Computed values

With r2SCAN+U, we obtain for Ag2Ni3F8 (space group C2/m) (remark: without LO-TO splitting) a highest-frequency Γ mode without LO–TO splitting of 454 1/cm. Calculations on Ta4NiIr (space group I422) with DFT-r2SCAN yield a shortest Ni–Ir distance of 2.51 angstrom and a shortest Ta–Ni distance of 2.67 angstrom. Calculations on Ni2MnAl (space group P4/mmm) with DFT-r2SCAN yield a principal component of the electric field gradient at the nickel site of 2.77 ×10²¹ V/m², an EFG asymmetry parameter η at the Ni site of 0.00, a size of the Ni NMR quadrupolar coupling CQ of 10.9 MHz, a highest NQR transition frequency for Ni of 5.43 MHz, a principal component of the electric field gradient at the manganese site of -2.27 ×10²¹ V/m² and an EFG asymmetry parameter η at the Mn site of 0.00. Calculations on HfRhZn11 (space group C2/m) with DFT-r2SCAN yield a calculated Eg of 0.00 eV. With N12, we obtain for NbMn8Co3 (space group P3m1) a density of states within about 0.4 eV of the Fermi energy of 1.416 states/eV per atom, a spin polarization ratio near the Fermi energy of 4.83 % and a largest on-site spin moment of 1.151 μ_B. Calculations on Ni4S (space group P-421c) with DFT-r2SCAN yield a principal component of the electric field gradient at the nickel site of 4.87 ×10²¹ V/m², an EFG asymmetry parameter η at the Ni site of 0.15, a size of the Ni NMR quadrupolar coupling CQ of 19.1 MHz, a highest NQR transition frequency for Ni of 9.57 MHz, a principal component of the electric field gradient at the sulfur site of 1.01 ×10²¹ V/m² and an EFG asymmetry parameter η at the S site of 0.00. Calculations on a (10-10)-oriented surface of ordered Mg0.125Zn0.875O (space group P3m1) (MgZnO2-terminated, with Zn2O2 beneath, from the bulk band edges) with DFT-r2SCAN yield a surface electron affinity χ of 4.11 eV. Calculations on In2TiCl5 (space group Cm) with r2SCAN+U+rVV10 yield an average In Bader charge of 0.81 e, an average Ti Bader charge of 1.88 e and an average Cl Bader charge of -0.70 e. With r2SCAN+U, we obtain for Be2FeF6 (space group C2/c) a shortest Be–F distance of 1.52 angstrom and a shortest Fe–F distance of 2.00 angstrom. With r2SCAN+rVV10, we obtain for Ca6ZrSe8 (space group Fm-3m) a Pugh ratio (K/G) of 1.48, a longitudinal speed of sound of 4.78 km/s, a transverse acoustic velocity of 2.85 km/s, a mean sound velocity vm of 3.16 km/s, a Debye temperature of 314 K and a minimum lattice thermal conductivity of 0.65 W/(m K). Calculations on ordered In0.75Ga0.25As0.75Sb0.25 (space group P4/mmm) with PET-OMAD-S (machine-learned potential) yield an elastic stiffness c44 of 8.18 GPa and an isotropic Poisson ratio (VRH) of 0.345. Calculations on wurtzite-stannite Cu2MgSiSe4 with r2SCAN+SOC yield a Seebeck coefficient S of the undoped material at 900 K of -561 μV K⁻¹. Calculations on Ag on Zn's site next to a vacancy of Zn in zinc-blende ZnS (space group F-43m) with DFT-r2SCAN (remark: Ag_Zn–v_Zn can rearrange into a lower defect) yield a ΔE relative to the closest pair (lowest found, q = -3, d = 5.39 Å) of -0.30 eV. Calculations on the Be-Si pair (BeIn–SiIn) in cubic indium phosphide (space group F-43m) with DFT-r2SCAN yield a ΔE relative to the closest pair (lowest found, q = 0, d = 5.91 Å) of -0.03 eV. When CsCuZrS3 (Cmcm) is measured, the band gap is 1.42 eV (diffuse reflectance). With DFT-PBEsol, we obtain for CsCuZrS3 (space group Cmcm) a calculated minimum direct band gap of 0.56 eV. With r2SCAN+rVV10, we obtain for Ir(111) on PtSi(011) (MnP structure) an interfacial distance of 1.80 angstrom. With r2SCAN+D3(BJ), we obtain for Ga3Al3TeSe2S3 (space group P31m) ((0001) in-plane biaxial strain of -1%) a cell volume per atom of 23.9 Å³ per atom. Calculations on Y4Zr (space group I4/m) with DFT-r2SCAN yield a bulk resistivity at room temperature of 96.7 μΩ-cm. With DFT-r2SCAN, we obtain for Cu5Al (space group C2/m) a heat of formation of -0.13 eV per atom. Calculations on Ru3Pt2Ag (space group Cm) ((001) in-plane biaxial strain of -1%) with PET-OMAD-S (machine-learned potential) yield a cell volume per atom of 14.2 Å³ per atom. With DFT-r2SCAN, we obtain for Rh2ZnSn2 (space group P4/mbm) a shear modulus of elasticity of 42.5 GPa, a Young's modulus of elasticity of 116 GPa, a Poisson's ratio (μ) of 0.37, a density of 9.70 g/cm^3, a bulk modulus of 144 GPa and a universal anisotropy factor AU of 1.4. With DFT-r2SCAN, we obtain for Sr2Ir3CuAs4 (space group P-4m2) a principal component of the electric field gradient at the strontium site of -1.31 ×10²¹ V/m², an EFG asymmetry parameter η at the Sr site of 0.47, a size of the Sr NMR quadrupolar coupling CQ of 9.69 MHz, a highest NQR transition frequency for Sr of 1.59 MHz, a principal component of the electric field gradient at the copper site of 1.75 ×10²¹ V/m² and an EFG asymmetry parameter η at the Cu site of 0.00. Calculations on double perovskite Ba2ScTaO6 with DFT-r2SCAN yield an average on-site harmonic force constant for barium of 109 N/m, an average on-site harmonic force constant for scandium of 235 N/m, an average on-site harmonic force constant for tantalum of 468 N/m and an average on-site harmonic force constant for oxygen of 172 N/m. With DFT-r2SCAN, we obtain for RaVS3 (space group Cmc21) an electron effective mass along the b axis of 3.7 m0, an electron effective mass along [100] of 3.9 m0 and an effective mass of electrons along the crystallographic c axis of 4.2 m0. With DFT-r2SCAN, we obtain for La3Mg3Zn8 (space group Immm) a single-crystal elastic constant C11 of 124 GPa, a single-crystal elastic constant C12 of 50.8 GPa, a single-crystal elastic constant C13 of 19.8 GPa, a single-crystal elastic constant C22 of 84.6 GPa, a single-crystal elastic constant C23 of 42.4 GPa and a single-crystal elastic constant C33 of 109 GPa. With r2SCAN+rVV10 with HSE06 band edges, we obtain for the O self-interstitial (O(i)) in Zn(NH3)CO3 (space group Pna21) (reservoirs: phases into which the host would decompose) a formation energy with the Fermi level at midgap of 3.77 eV. With r2SCAN+rVV10, we obtain for HfMoSe2Te2 (space group P-6m2) (fixed TiMoSe2Te2 cell) a density of states within about 0.2 eV of the Fermi energy of 0.426 states/eV per atom. Calculations on ScPd5As (space group P4/mmm) with DFT-r2SCAN yield a bulk resistivity at room temperature of 17.2 μΩ-cm. With DFT-r2SCAN, we obtain for Fe2NbIn (space group P4/mmm) a plasma frequency ωp of 2.48 eV, a Fermi velocity vF (rms) of 2.63 ×10⁵ m/s, a product of electrical resistivity ρ and carrier mean free path λ of 23.8 ×10⁻¹⁶ Ω m², a minimum unscreened plasma frequency of 2.27 eV, a maximum plasma energy ħω_p of 2.85 eV and a ρλ along the most favorable axis of 19.4 ×10⁻¹⁶ Ω m². Calculations on tetragonal germanium dioxide (100) with a cubic scandium trialuminide (100) overlayer with r2SCAN+rVV10 (remark: this method failed a lab check: work of separation) yield a W_sep of 3.52 J m⁻². Calculations on PtSiBi (space group C2/m) with DFT-r2SCAN yield a calculated E_gap with SO coupling of 0.00 eV. Calculations on interstitial Mg in Mg3HgS4 (space group Pmn21) with r2SCAN with HSE06 band edges (remark: further charges may be stable) yield a zero-phonon line for hole capture in charge state 0 of 1.80 eV, a Franck–Condon shift for hole capture at charge 0 of 1.07 eV, an average phonon energy for hole capture in charge state 0 of 24 meV, a lower bound on the HR factor for hole capture at charge 0 of 45.4, a classical barrier for nonradiative hole capture in charge state 0 of 0.13 eV and a free-to-bound emission peak (radiative hole capture, initial q = 0) of 0.74 eV.